DFT results

CsCl-type IrY / HSE06+D3 / E_form: -0.94 eV per atom [experimental value: formation enthalpy = -132 kJ/mol (powder, direct synthesis calorimetry at 1473 K)]
Mg5SnSe4Te2 in P3m1 / HSE06 / E_form: -1.06 eV per atom
K4Sr2SiP4 in Cc / r²SCAN+rVV10 / E_form: -0.81 eV per atom
CaPd6Sn6 in Immm / r2SCAN / E_form: -0.54 eV per atom